First-principles data

At the r2SCAN+rVV10 level, amorphous Hf45Al26Zr22Ti7 oxide (remark: a learned potential made the glass; this method failed its lab check; its conductivities tend to be low) shows an Allen–Feldman κ at 100 K of 0.411 W m-1 K-1, an Allen–Feldman κ at 150 K of 0.594 W m-1 K-1, an Allen–Feldman κ at 200 K of 0.737 W m-1 K-1, an Allen–Feldman κ at 250 K of 0.843 W m-1 K-1, an Allen–Feldman κ at 400 K of 1.02 W m-1 K-1 and an Allen–Feldman κ at 500 K of 1.07 W m-1 K-1.
At the HSE06+SOC level, mobile holes (h⁺) in CuSnSbSe3 (space group P2_1/m, No. 11) shows an absolute Seebeck coefficient S(T = 600 K) at doping level N = 1e+18 cm⁻³ of 544 μV/K, an absolute Seebeck coefficient S(T = 600 K) at doping level N = 1e+19 cm⁻³ of 389 μV/K, an absolute Seebeck coefficient S(T = 600 K) at doping level N = 1e+20 cm⁻³ of 201 μV/K and an absolute Seebeck coefficient S(T = 600 K) at doping level N = 1e+21 cm⁻³ of 71 μV/K.
According to r2SCAN+rVV10 with HSE06 band edges, N vacancy in C6H5Cu2N5 (space group P21/c) (site 4e at 0.36 0.67 0.88) (remark: further charges may be stable) has an ε(0/-) − E_v of 2.17 eV and an E_c − ε(0/-) of 0.83 eV.
According to HSE06 hybrid DFT, RaMnF6 (space group R-3m) has a calculated minimum vertical gap between the valence and conduction bands of 5.36 eV and a calculated SOC-corrected band gap of 5.36 eV.
At the r2SCAN meta-GGA level, SrN (space group C2/m, No. 12) (at 300 K) shows a b-axis lattice thermal conductivity of 6.2 W m-1 K-1 and a lattice thermal conductivity κ_l in the c direction of 4.3 W m-1 K-1.
At the PET-OMat-S (machine-learned potential) level, D022 NbPd3 (space group I4/mmm) (remark: without LO-TO splitting) shows a highest phonon wavenumber at q = 0 (without LO–TO splitting) of 196 1/cm.
According to r2SCAN meta-GGA, Na2Li2PtO4 (space group C2/m) has a m_e* (DOS) of 3.6 m_e, a N_C (300 K) of 1.7e+20 per cm³, an E_CB2 − E_CB1 of 1.03 eV, an effective mass (holes) of 2.6 m_e, a hole DOS effective mass of 2.9 m_e and a valence band effective density of states N_v at 300 K of 1.2e+20 per cm³.
According to r2SCAN meta-GGA, a Si substitutional on B adjacent to a Si substitutional on B in cubic BAs has a lowest energy found relative to the nearest-neighbour configuration for defects 4.78 Å apart in charge state +2 of -0.14 eV.
At the r2SCAN+rVV10 level, La6AlTe5 (space group C2/m) shows a 5s orbital population per Te atom (occupied states) of 1.6, a tellurium 5s band centre (filled states only, Fermi level at zero) of -12.05 eV, a 5p orbital population per Te atom (occupied states) of 4.4 and a tellurium 5p band centre (filled states only, Fermi level at zero) of -3.78 eV.
At the HSE06 hybrid DFT level, HgAs2 (space group Pna2_1, No. 33) shows a calculated energy band gap of 0.96 eV.
At the r2SCAN with HSE06 band edges level, a Gd substitutional on Cu in BaCu2Se2 (space group Pnma, No. 62) (site 4c at 0.06 0.25 0.89) (remark: further charges may be stable; 4f levels left out) shows an ε(2+/+) − E_v of 1.64 eV, an E_c − ε(2+/+) of 0.05 eV, an ε(+/0) − E_v of 1.68 eV and an E_c − ε(+/0) of 0.01 eV.
At the PET-MAD-S 1.6 (machine-learned potential) level, VWSiC3 (space group P3m1, No. 156) (remark: without LO-TO splitting) shows a highest phonon wavenumber at q = 0 (without LO–TO splitting) of 769 1/cm.
At the DFT (PBEsol) level, Fe2Pd9Bi (space group I4/mmm, No. 139) (at 2.5 GPa) (remark: not the ground state) shows a lattice constant a of 5.515 Å, a lattice parameter c of 23.29 Å, a density of 11.98 g/cm^3, an average nearest-neighbor distance of 2.711 Å, a minimum first-shell distance around Bi of 2.758 Å and a longest Bi bond length in the first coordination shell of 2.807 Å.
According to r2SCAN meta-GGA, Sr2Zn3Ge (space group R-3m, No. 166) has a volume of 22.0 Å³ per atom.
At the BEEF-vdW level, a two-dimensional crystal of PtSSe (space group P-3m1, No. 164) (2 layers) shows an energy of cleavage of 0.21 J m⁻².
According to r2SCAN meta-GGA, Sc5MgGa4 (space group P4/mmm) has a mean atoms-in-molecules (AIM) basin volume for Sc of 13.2 Å^3, a mean atoms-in-molecules (AIM) basin volume for Mg of 13.9 Å^3 and a mean atoms-in-molecules (AIM) basin volume for Ga of 26.7 Å^3.
According to r2SCAN+rVV10 with HSE06 band edges, the CrB-type TaB(001)/stannite-type Ag2ZnSnS4(103) contact (remark: this method failed a lab check: a barrier's change between two metals on one substrate) has an n-type barrier height of 0.89 eV and a p-type barrier height of 0.44 eV.
At the r2SCAN+rVV10 level, a (110) slab of BaIrSb2 (space group Cmcm, No. 63) shows a workfunction of 2.83 eV.
At the PET-MAD-S 1.6+D3(BJ) (machine-learned potential) level, In2Te3 (space group Cmc2_1, No. 36) (-0.5% biaxial strain in the (001) plane) shows a volume of 33.3 Å³ per atom. Experimentally, unstrained In2Te3 (F-43m) has a volume of 35.18 Å³/atom (diffraction).
According to r2SCAN+U, a (001) slab of NiTi2O5 (space group Cmcm, No. 63) (NiO termination above O and, on the other side, O termination above TiO) has a γ_avg of 0.98 J m⁻², a depth of empty surface states below the conduction band minimum of 0.24 eV and a mean tensile surface stress averaged over in-plane directions of -0.1 N/m.
According to r2SCAN meta-GGA, TaW2CN2 (space group P3m1, No. 156) has a calculated energy band gap of 0.00 eV.
At the r2SCAN+rVV10 shifted to the HSE06 gap level, Fr5PaO5 (space group C2/m, No. 12) shows a refractive index along the b axis at 589 nm of 1.95, a n(589 nm) at 27° from c of 2.00 and a 589 nm refractive index along an indicatrix axis inclined at 47° to a of 2.08.
At the r2SCAN+rVV10 level, C14H34B18CoOS4 (space group P1) shows a saturation magnetic polarisation J_s of 0.017 T.
According to r2SCAN meta-GGA, LiSc4AlS8 (space group F-43m) has a formation energy of -1.97 eV/atom.
At the DFT (PBEsol) level, Mn2Fe2PdPt5Ni6 (space group Fmm2) shows a total magnetic moment per atom of 1.18 μB per atom.
At the r2SCAN+rVV10 level, C9H16N2O4S (space group P2_1, No. 4) shows an average QTAIM charge of C of 0.36 e, an average QTAIM charge of H of 0.15 e, an average QTAIM charge of O of -1.30 e, an average QTAIM charge of N of -1.35 e and an average QTAIM charge of S of 2.26 e.
At the r2SCAN meta-GGA level, ScNi5Ge2 (space group Immm) shows a worst-axis ρ_0λ of 22.0 ×10⁻¹⁶ Ω m².
At the r2SCAN meta-GGA level, NiGaSe2 (space group P-4m2, No. 115) shows a volume of 20.8 Å³ per atom.
According to r2SCAN meta-GGA, Heusler Rh2MnGe has a total magnetic moment per atom of 1.25 μB per atom. Experiment gives it a saturation moment per atom of 1.16 μB (L2_1 Heusler).
According to r2SCAN meta-GGA, a random solid solution of Mn0.75Fe0.25Sn2 (space group I4/mcm, No. 140) has a mixing energy per atom (ΔE_mix) of 4.8 meV/atom, an Ω (regular solution model) of 0.078 eV per shared site, a net spin magnetic moment per atom of 0.00 μB per atom, a density of 7.84 g/cm^3 and an excess volume relative to Vegard's law of 0.2 %.
At the DFT (PBEsol) level, Mg3Pb4S7 (space group R-3m) (+1.5% uniaxial strain along [0001]) shows a volume of 22.2 Å³ per atom.
According to r2SCAN meta-GGA, Ni6Rh2Zn (space group C2/m) has a Ni 3d projected DOS at the Fermi level (states/eV per Ni atom) of 0.88, a Rh 4d projected DOS at the Fermi level (states/eV per Rh atom) of 0.79 and a Zn 3d projected DOS at the Fermi level (states/eV per Zn atom) of 0.019.